First-principles data

Within PBEsol, GaAlN2 (R3m) is found to have a S at 298.15 K of 52.40 J/(mol K).
TaIrSn (F-43m) (element: Sn) was studied in PBEsol, harmonic, where its PBEsol first phonon gap edge ratio (upper/lower, 1 if gapless) equals 1.07, its E_ZPE from PBEsol phonons equals 28.4 meV atom⁻¹, its phonon entropy at 298 K calculated with the PBEsol functional equals 103.8 J/(mol K), its harmonic C_v(298 K) from PBEsol equals 71.4 J/(mol K), its Sn-projected mean phonon frequency from PBEsol equals 166 1/cm and its PBEsol rms displacement of Sn along one axis at 298 K equals 0.062 Å.
Within PET-OMAD-S (machine-learned potential), AlB2-type NbB2 is found to have a direction-averaged CLTE at 300 K of 8.381 ×10⁻⁶ K⁻¹, a mode-averaged Grüneisen parameter at T = 300 K of 2.077, an isobaric heat capacity C_p at T = 300 K of 50.73 J/(mol K) and a S at 298.15 K of 40.71 J/(mol K). Experimentally, it has a linear thermal expansion coefficient of 7.9 10⁻⁶/K (293 to 1273 K), a heat capacity of 48 J/(mol K) (hexagonal) and a standard entropy of 37.7 J/(mol K) (298 K).
Within r2SCAN with the coupling to phonons, rock-salt SnAs is found to have a Sommerfeld constant γ from r2SCAN of 2.26 mJ/(mol K²). Experiment gives SnAs (Fm-3m) a Sommerfeld coefficient of 2.66 mJ/(mol K²) (from 0.4 to 6 K, by thermal relaxation calorimetry, on a crystal).
LiSrBi (F-43m) (element: Sr) was studied in PET-MAD, harmonic (on a structure that the potential relaxed and DFT didn't), where its upper edge divided by lower edge of the lowest-frequency gap in the phonon spectrum computed with a machine-learning force field (1 without a gap) equals 1.2, its zero-point energy from a machine-learned potential equals 23.0 meV atom⁻¹, its vibrational contribution to the entropy at T = 298 K (ML potential) equals 130.2 J/(mol K), its MLIP harmonic C_V(298 K) equals 72.0 J/(mol K), its MLIP-predicted mean strontium phonon frequency equals 108 1/cm and its rms displacement of Sr along one axis at 298 K from a machine-learned potential equals 0.153 Å.
Within PBEsol, delafossite CuRhO2 (R-3m) is found to have a lowest optical phonon frequency at Γ (imaginary shown as negative) of 137.0 1/cm, a direction-averaged CLTE at 300 K of 3.813 ×10⁻⁶ K⁻¹, a mode-averaged Grüneisen parameter at T = 300 K of 0.749, an isobaric heat capacity C_p at T = 300 K of 74.68 J/(mol K) and a S at 298.15 K of 79.12 J/(mol K).
Within PBEsol, B2 ScIr (Pm-3m) is found to have a direction-averaged CLTE at 300 K of 7.357 ×10⁻⁶ K⁻¹, a mode-averaged Grüneisen parameter at T = 300 K of 1.717, an isobaric heat capacity C_p at T = 300 K of 46.90 J/(mol K) and a S at 298.15 K of 63.84 J/(mol K).
Be2SeS (P-4m2) was studied in PBEsol, where its direction-averaged CLTE at 300 K equals 6.415 ×10⁻⁶ K⁻¹, its mode-averaged Grüneisen parameter at T = 300 K equals 0.832, its isobaric heat capacity C_p at T = 300 K equals 76.04 J/(mol K) and its S at 298.15 K equals 73.48 J/(mol K).
TlCu4Se3 (P4/mmm) (temperature: 300) was studied in PET-MAD, anharmonic (SCPH), at 300 K, on a structure that the potential relaxed and DFT didn't, where its SCPH atomic volume at 300 K using a machine learning interatomic potential equals 19.91 Å³ per atom and its MLP-based SCPH phonon entropy S_ph at 300 K equals 369.6 J/(mol K).
WTc (Pm-3m) was studied in PBEsol, harmonic, where its PBEsol first phonon gap edge ratio (upper/lower, 1 if gapless) equals 1, its E_ZPE from PBEsol phonons equals 24.6 meV atom⁻¹ and its phonon entropy at 298 K calculated with the PBEsol functional equals 78.6 J/(mol K).
carobbiite (KF) was studied in PBEsol, where its direction-averaged CLTE at 300 K equals 32.60 ×10⁻⁶ K⁻¹, its mode-averaged Grüneisen parameter at T = 300 K equals 1.587, its isobaric heat capacity C_p at T = 300 K equals 49.40 J/(mol K) and its S at 298.15 K equals 66.48 J/(mol K). Measurements on it find a linear thermal expansion coefficient of 31.7 10⁻⁶/K (295 K, compiled room-temperature measurements), a Grüneisen parameter of 1.48 (expansion), a heat capacity of 49.04 J/(mol K) (298 K) and a standard entropy of 66.57 J/(mol K) (298 K).
Within self-consistent phonons (a learned potential corrected by PBEsol, on DFT's structure as the potential relaxed it when warm), ScNiAs (F-43m) (temperature: 300) is found to have a lattice vibrational contribution to the free energy at 300 K within SCPH on a PBEsol-corrected potential of -2.2 meV atom⁻¹, a lattice vibrational contribution to the entropy at 300 K within SCPH on a PBEsol-corrected potential of 83.4 J/(mol K) and a dynamical stabilization temperature (SCPH, PBEsol-corrected potential) of 0.0 K.